First-principles data

RaPtH3 (space group C2/c) / r2SCAN / electronic permittivity by r2SCAN 6.29
Pd₃RhLa₂Ge₄ (space group P4̄m2) / r2SCAN / permittivity at 633 nm (ε1) -3.6 / permittivity at 633 nm (ε2) 13
Ba7ZnTa32O88 (space group P312) / r2SCAN / calculated band gap 3.79 eV
Ir₃Ni (space group I4/mmm) / r2SCAN / interband ε2 (3 eV) 19 / interband ε2 (5 eV) 6.7
pyrite copper disulphide, (110) facet, terminated by S over Cu₂S₂ / r2SCAN / outer atoms move out from slab middle (S) 0.06 Å
ErZnTl (space group P63/mmc) / r2SCAN / resistivity times mean free path along worst axis 31.4 ×10⁻¹⁶ Ω m²
Y2AgBiO6 (space group R3) / r2SCAN / spontaneous polarisation 87.6 μC/cm² / switching barrier upper bound 193 meV/atom / polar well depth upper bound 63.7 meV/atom / ideal switching field upper bound 98.1 MV/cm / non-polar reference's energy above the crystal 63.7 meV/atom
Mg2AgAl (space group P63/mmc) / EAM (force field) / volume 21.0 Å³/atom
C₂₆H₁₆N₄O₄ (space group P1̄) / r2SCAN+rVV10 / electrons per atom (filled shells, C 2p) 2.6 / band centre from the valence band top (filled shells, C 2p) -4.93 eV / electrons per atom (filled shells, H 1s) 0.7 / band centre from the valence band top (filled shells, H 1s) -5.44 eV / electrons per atom (filled shells, O 2p) 4.6 / band centre from the valence band top (filled shells, O 2p) -3.20 eV
Pt₃Cu₂O₈ (space group C2/m) / r2SCAN+U / energy above hull 79 meV/atom / density 9.43 g/cm³ / formation energy with spin-orbit coupling -0.694 eV/atom
caesium zirconium chloride (space group P3̄m1) / r2SCAN+rVV10 / volume 29.9 Å³/atom; vs experimental value: Cs2ZrCl6 (Fm-3m): volume 31.31 Å³/atom (diffraction)
GeTeBr (space group C2/m) / r2SCAN+rVV10 / electrons per atom (filled shells, Ge 4s) 1.7 / band centre from the valence band top (filled shells, Ge 4s) -7.51 eV / electrons per atom (filled shells, Ge 4p) 2.2 / electrons per atom (filled shells, Te 5s) 1.8 / band centre from the valence band top (filled shells, Te 5s) -11.38 eV / electrons per atom (filled shells, Te 5p) 3.9